r2SCAN predicts that KNbWO6 (P1) has a density of 4.83 g/cm³, an energy above competing phases of 6 meV/atom and a cohesive energy of 6.18 eV/atom.
r2SCAN+rVV10 predicts that RuVF6 (R-3) has a density of 4.65 g/cm³, an energy above competing phases of 7 meV/atom and a cohesive energy of 4.70 eV/atom.
r2SCAN predicts that delafossite CuScO2 (R-3m) has a hole mass in the heaviest direction of 5.87 mₑ, a holes' distance to the next band at their edge of 0.65 eV, an electrons' least distance to the next band, among the states near their edge of 1.40 eV, a holes' least distance to the next band, among the states near their edge of 0.55 eV, a mean mass of the heavier carrier of 2.23 mₑ and a ratio of the heavier carrier's mean mass to the lighter one's of 2.98.
PBEsol gives InAl2NAs2 (I-4m2) a lowest optical phonon at the zone centre (negative if imaginary) of 53.35 cm⁻¹.
r2SCAN+U predicts that HgNiF6 (R-3m) has a density of 6.71 g/cm³.
Experimentally, Ca2Nb2O7 (phase not stated) has a density of 4.496 g/cm³ (from XRD lattice parameters). r2SCAN predicts that Ca2Nb2O7 (Cmc2_1) has a density of 4.39 g/cm³, an energy above competing phases of 22 meV/atom and a cohesive energy of 6.53 eV/atom.
r2SCAN+rVV10 gives Pb2IBr2Cl (Pmc2_1) a volume of 30.8 Å³ per atom.
r2SCAN predicts that Cr3VO7(OH) (Pm) has a density of 4.75 g/cm³, an energy above competing phases of 39 meV/atom, a cohesive energy of 5.31 eV/atom and a states at Fermi level of 0.15 per eV per atom.
PBE predicts that KFeH3 (P6_3/mmc) (NM calculation) has a formation energy of -0.08 eV per atom.
SevenNet-0+D3(BJ) (machine-learned potential) predicts that a sheet of Ge3Si3P4As2 (Cm) (1 layer) has a cleavage energy of 0.40 J/m².
r2SCAN, of the electrons alone, at long wavelengths gives double perovskite Ca2InNbO6 a refractive index of 2.094 and a birefringence of 0.027.
r2SCAN gives PdAg3 (I4/mmm) a volume of 16.6 Å³ per atom.
In the lab, CaNbO2N (Pnma) shows an optical gap of 1.9 eV (powder, diffuse reflectance onset). evGW0 gives CaNbO2N (Pmc2_1) a computed band gap of 3.11 eV.
HSE06@PBE predicts that a (11-20)-oriented Ca2SbCl surface (P3m1) (4.6 Å thick layer) has a surface ionization energy of 4.48 eV.
PW91 predicts that B19 MoPt has a volume of 15.4 Å³ per atom.
As measured, unstrained AlAs (zinc blende, F-43m) has a highest zone-centre phonon of 363 cm⁻¹ (Raman). GFN1-xTB (tight binding) predicts that wurtzite AlAs (P6_3mc) (uniaxial strain ∥ [1-100]: +1.5%) (remark: without LO-TO splitting) has a highest zone-center phonon frequency of 343 cm⁻¹.
r2SCAN predicts that YGaN2 (P-4m2) (-3% biaxial strain in the (001) plane) has a hole mass (harmonic mean over directions) of 1.318 m_e, an energy relative to the unstrained cell of 13.11 meV/atom and a mean in-plane stress, positive in tension of -4.868 GPa.
PBE force theorem gives MnZn2 (Fd-3m) (transition: Néel) a Curie-Weiss temperature by the force theorem of 244 K.
r2SCAN gives LiMnS2 (I41/amd) a root-mean-square Fermi velocity of 7.18 10⁵ m/s and an excess of the majority spin's squared plasma frequency over the minority's of 12.6 eV².
PBEsol, harmonic gives LiBeSb (P6_3mc) (element: Sb) a root-mean-square displacement of Sb along one axis at 298 K by PBEsol of 0.079 Å.
r2SCAN+rVV10 with independent particles and r2SCAN+rVV10's gap, at long wavelengths predicts that NaSnAs (P63mc) has a long-wave birefringence by independent particles of 0.342 and a long-wave refractive index by independent particles of 3.33.
revPBE predicts that a (100)-oriented IrCo2 surface (Immm) (3.9 Å thick layer) (remark: doubtful) has a density of states within about 0.2 eV of the Fermi level of 2.472 states/eV per atom.
r2SCAN+U predicts that FeScGa2O6 (R3) has a density of 5.43 g/cm³ and an energy above competing phases of 56 meV/atom.
PW91 gives BeTe (F-43m) a mean electron effective mass of 0.37 electron masses.
r2SCAN predicts that Ba2TcO3(OH)2 (P2/m) has a net magnetic moment of 0.00 μB per atom.
r2SCAN+U gives Zn2FeO4 (C2/c) a volume of 10.6 Å³ per atom.
PBEsol predicts that ScInN2 (R3m) has a lowest optical phonon at the zone centre (negative if imaginary) of 106.1 cm⁻¹.
r2SCAN+rVV10 predicts that Tl2HfS3 (P2_1/m) has a density-of-states mass of the electrons of 0.87 mₑ, an electron mass in the lightest direction of 0.30 mₑ, an electron mass in the heaviest direction of 1.00 mₑ, an electrons' distance to the next band at their edge of 0.00 eV, a density-of-states mass of the holes of 0.66 mₑ and a hole mass in the lightest direction of 0.18 mₑ.
HSE06 predicts that TeOF2 (P2_1) has a computed least direct gap of 5.70 eV.
r2SCAN+rVV10, averaged at 300 K gives Zn2SbI (P-4m2) a mean hole mass of 0.51 mₑ.
In the lab, BiFeO3 (R3c) shows an ordered moment of 4.11 μB (rhombohedrally distorted perovskite, single crystal, for Fe). WC gives rhombohedral BiFeO3 (R3c) a largest spin moment on one atom of 3.528 μB.
PBEsol+DMFT at 300 K with a fixed double counting, paramagnetic gives TiMn2 (R-3m) (double counting: fixed, kelvin: 300) a paramagnet's gap by DMFT of 0.0 eV, a mass enhancement by DMFT of 2.1, an electronic heat capacity coefficient γ by DMFT, per formula unit of 31.8 mJ/(mol K²), a paramagnet's largest lasting local moment along one axis by DMFT of 0.8 μB and a largest instantaneous local moment along one axis by DMFT of 2.27 μB.